Computed values

PtNiO₄ in C2/m by revTPSS => calculated VBM–CBM gap 0.4 eV
anhydrous calcium tartrate in C2/c by r2SCAN+rVV10 => calculated VBM–CBM gap 5.0 eV
C12H13B2N in P-1 by hybrid DFT (HSE06) => calculated VBM–CBM gap 3.4 eV
pyrite-type GeN₂ in Pa3̄, -2% axial strain in the [111] direction by r2SCANh => calculated VBM–CBM gap 3.9 eV
Cs₂Ag₂SnTe₄ in Fmm2 by hybrid DFT (HSE06) => calculated VBM–CBM gap 1.2 eV
CdAlInS₂Te₂ in C2, fixed CdAlGaS₂Te₂ cell by AM05 => calculated VBM–CBM gap 1.2 eV
In₂Ga₂BN₅ in R3m by PBE0 => calculated VBM–CBM gap 2.2 eV
CaLa3Se4 in Cmmm by r2SCAN+rVV10 => calculated VBM–CBM gap 0.0 eV
KLi₂(OH)₃ in P2₁/m by hybrid DFT (HSE06) => calculated VBM–CBM gap 6.6 eV
TaSiP in P4/nmm by HSEsol => calculated VBM–CBM gap 0.0 eV
Hf₂Nb₂CN in Cmmm by hybrid DFT (HSE06) => calculated VBM–CBM gap 0.0 eV
Mg₇Sc₅Ti₆S₂₄ in P3̄m1 by DFT (r2SCAN) => calculated VBM–CBM gap 0.0 eV
Mn₂Zn₃Sb₄ in Cmce by r2SCAN+rVV10 => calculated VBM–CBM gap 0.0 eV
CsLaIn₂Br₆ in R3 by hybrid DFT (HSE06) => calculated VBM–CBM gap 3.8 eV
NaCuPaS₃ in Cmcm by hybrid DFT (HSE06) => calculated VBM–CBM gap 2.0 eV
MgHg₂Zn₃Se₆ in Cm by DFT (LDA) => calculated VBM–CBM gap 0.2 eV
chalcopyrite magnesium silicon diphosphide in I4̄2d, structure relaxed at the r²SCAN level by G0W0 from HSE06 => calculated VBM–CBM gap 2.5 eV; vs lab value: band gap = 2.34 eV (chalcopyrite, UV-vis-NIR transmittance)
Sr₂Pd₃In in R3̄m by DFT (r2SCAN) => calculated VBM–CBM gap 0.0 eV
tetragonal palladium monosulfide by BEEF-vdW => calculated VBM–CBM gap 0.0 eV; vs lab value: band gap = 1.6 eV (approximate, n-type)
PtPd₅Cu₆ in Cmmm by hybrid DFT (HSE06) => calculated VBM–CBM gap 0.0 eV
Sc₂SSe₂ in Immm by vdW-DF-cx => calculated VBM–CBM gap 0.4 eV
Hf₃ZrO₈ in P4̄m2 by hybrid DFT (HSE06) => calculated VBM–CBM gap 6.1 eV
Hf₃ZrS₇Se in P3m1 by B3PW91 => calculated VBM–CBM gap 1.6 eV
Sc₃AlC in P6₃/mmc by HSE12 => calculated VBM–CBM gap 0.0 eV
TiPtS2Se2 in P-3m1, at 1.5 GPa by HSE06+D3(BJ) => calculated VBM–CBM gap 0.0 eV
NdTa₂O₆F in Imma by r2SCAN+rVV10 (remark: 4f levels left out) => calculated VBM–CBM gap 3.7 eV
CsAuTe, film with its surfaces parallel to the (001) planes, film thickness ~14 Å by HSE12s => calculated VBM–CBM gap 1.8 eV
CuZn₂GaTe₄ in I4̄2m, (100) biaxial strain, ε∥ = +1.6%, ε⊥ = 0 by AM05 => calculated VBM–CBM gap 0.6 eV
Nb2Co3Al in P4/mmm, +1.5% biaxial strain in the (110) plane by DFT (r2SCAN) => calculated VBM–CBM gap 0.0 eV
SrAuAs in P6̄m2 by hybrid DFT (HSE06) => calculated VBM–CBM gap 0.0 eV
Pb₃CdTe₄ in Pmmm, (001) biaxial strain, ε∥ = +2%, ε⊥ = 0 by hybrid DFT (HSE06) => calculated VBM–CBM gap 0.2 eV
disodium carbonate in P6₃/mmc, -1% (0001) biaxial strain by BEEF-vdW => calculated VBM–CBM gap 3.3 eV